First-principles data

[PBEsol] CsCl-type BrCs: mean linear thermal expansion coefficient at 300 K = 49.69 10⁻⁶/K, mean Grüneisen parameter at 300 K = 2.205, heat capacity at constant pressure at 300 K = 54.40 J/(mol K), entropy at 298.15 K = 114.20 J/(mol K) [experiment: linear thermal expansion coefficient 48 10⁻⁶/K (cubic, single crystal), Grüneisen parameter 2 (CsCl structure, high-temperature limit), heat capacity 51.8 J/(mol K) (298 K), standard entropy 113.1 J/(mol K) (298 K)]
[PBEsol] PTa (space group Fdd2): mean linear thermal expansion coefficient at 300 K = 4.987 10⁻⁶/K, mean Grüneisen parameter at 300 K = 1.412, heat capacity at constant pressure at 300 K = 43.30 J/(mol K), entropy at 298.15 K = 48.38 J/(mol K)
[PBEsol] B1 HNa (remark: doubtful): mean linear thermal expansion coefficient at 300 K = 34.86 10⁻⁶/K, mean Grüneisen parameter at 300 K = 1.224, heat capacity at constant pressure at 300 K = 35.58 J/(mol K), entropy at 298.15 K = 37.98 J/(mol K) [experiment: linear thermal expansion coefficient 64 10⁻⁶/K (295 K, quoted from Handbook of Physical Quantities), heat capacity 36.4 J/(mol K) (298.15 K, evaluated compilation), standard entropy 40 J/(mol K) (cubic, 298 K)]
[PBEsol] NaCl-type CaTe: mean linear thermal expansion coefficient at 300 K = 15.54 10⁻⁶/K, mean Grüneisen parameter at 300 K = 1.475, heat capacity at constant pressure at 300 K = 49.22 J/(mol K), entropy at 298.15 K = 80.76 J/(mol K) [experiment: standard entropy 80.8 J/(mol K) (B1, 298.15 K)]
[PBEsol] CdTe (space group Cmc21): mean linear thermal expansion coefficient at 300 K = 3.952 10⁻⁶/K, mean Grüneisen parameter at 300 K = 0.415, heat capacity at constant pressure at 300 K = 48.78 J/(mol K), entropy at 298.15 K = 95.80 J/(mol K) [experiment: CdTe (F-43m): standard entropy 100 J/(mol K) (single crystal, 298 K); CdTe (cubic, F-43m): heat capacity 50.4 J/(mol K); CdTe (zincblende, F-43m): linear thermal expansion coefficient 4.9 10⁻⁶/K (average), Grüneisen parameter -0.85 (low-temperature limit, from thermal expansion)]
[PBEsol] NaCl-type LaTe: mean linear thermal expansion coefficient at 300 K = 10.97 10⁻⁶/K, mean Grüneisen parameter at 300 K = 1.624, heat capacity at constant pressure at 300 K = 50.50 J/(mol K), entropy at 298.15 K = 90.78 J/(mol K) [experiment: linear thermal expansion coefficient 18 10⁻⁶/K (293 to 573 K, X-ray)]
[PBEsol] B2 RhAl (space group Pm-3m): mean linear thermal expansion coefficient at 300 K = 8.592 10⁻⁶/K, mean Grüneisen parameter at 300 K = 1.943, heat capacity at constant pressure at 300 K = 45.42 J/(mol K), entropy at 298.15 K = 50.10 J/(mol K)
[LDA] B1 CaSe: mean linear thermal expansion coefficient at 300 K = 13.64 10⁻⁶/K, mean Grüneisen parameter at 300 K = 1.454, heat capacity at constant pressure at 300 K = 48.22 J/(mol K), entropy at 298.15 K = 67.94 J/(mol K) [experiment: heat capacity 48.1 J/(mol K) (B1, 298.15 K), standard entropy 69.1 J/(mol K) (298 K)]